Calculated properties

## CrN [I4/mmm], -3% uniaxial strain along [100]
TASK results
near-Fermi-level density of states (DOS, window half-width ≈ 0.4 eV): 0.287 states/eV per atom
maximum local spin moment: 2.762 μB
experimental value: unstrained CrN (orthorhombic, Pnma): ordered moment 2.4 μB (for Cr)

## triclinic Ca2Mg(PO4)2·2H2O [No. 2], Li(Ca) defect
HSE06 results
remark: further charges may be stable
acceptor level (0/−1) above Ev: 0.85 eV
acceptor level (0/−1) below Ec: 6.63 eV

## Fr2KNbTe4 [I-42m]
r2SCAN+rVV10 results
Nb–Te nearest-neighbor distance: 2.63 angstrom
K–Te nearest-neighbor distance: 3.43 angstrom
Fr–Te nearest-neighbor distance: 3.79 angstrom

## orthorhombic ytterbium nickel boride Yb2Ni3B6 [No. 65]
r2SCAN results
cell volume per atom: 10.2 A^3/atom
experimental value: volume 10.27 Å³/atom (diffraction)

## cubic ordered GaAs0.875P0.125 [No. 216]
r2SCAN results
remark: signs depend on the cell's orientation
piezoelectric strain coefficient d14: 3.8 pC/N

## beta-silicon nitride, C(Si)–B(Si)
HSE06 results
remark: some electrons of B_Si–C_Si(-4) may be the host's own; B_Si–C_Si(-4) may not be converged; C_Si(-4) can rearrange into a lower defect; some electrons of C_Si(-4) may be the host's own; C_Si(-4) may not be converged
complex binding energy (EF at the CBM, positive means attraction): -1.08 eV

## RbB4CN3 [Pccn]
HSE06 results
computed energy band gap: 1.89 eV

## defect chalcopyrite cadmium aluminum selenide [No. 82], at a temperature of 600 K
r2SCAN+rVV10 results
phonon thermal conductivity: 2.2 W/m-K
lattice thermal conductivity κl in the absence of isotopic disorder: 2.2 W/m-K
lattice thermal conductivity of a polycrystal with 100 nm grains: 1.4 W/m-K
lattice component of thermal diffusivity: 1.4 mm²/s
heat capacity at constant volume (Cv): 1.58 MJ/(m³ K)
Cv-weighted anharmonic phonon linewidth as % of frequency: 2.4

## ecandrewsite (zinc metatitanate), Zn(i) defect
HSE06 results
remark: further charges may be stable
PL band width W(300 K) for hole capture by the +1 state: 0.64 eV

## olivine-type Mg2SnS4, Cr(Sn) defect, growth conditions giving the lowest defect formation energy
r2SCAN with HSE06 band edges results
defect formation energy of the +2 charge state for EF at the valence band edge: 0.10 eV
defect formation energy of the +1 charge state for EF at the valence band edge: 0.59 eV
defect formation energy of the 0 charge state for EF at the valence band edge: 1.28 eV
defect formation energy of the -1 charge state for EF at the valence band edge: 3.29 eV
defect formation energy of the -2 charge state for EF at the valence band edge: 6.42 eV
defect formation energy of the -3 charge state for EF at the valence band edge: 9.67 eV

## monoclinic sodium protactinium chloride NaPaCl5 [No. 15]
HSE06 results
computed direct band gap: 3.32 eV

## cubic intermetallic TaCoNiZn [No. 216]
r2SCAN+SOC results
μ₀M_spin: 0.44 T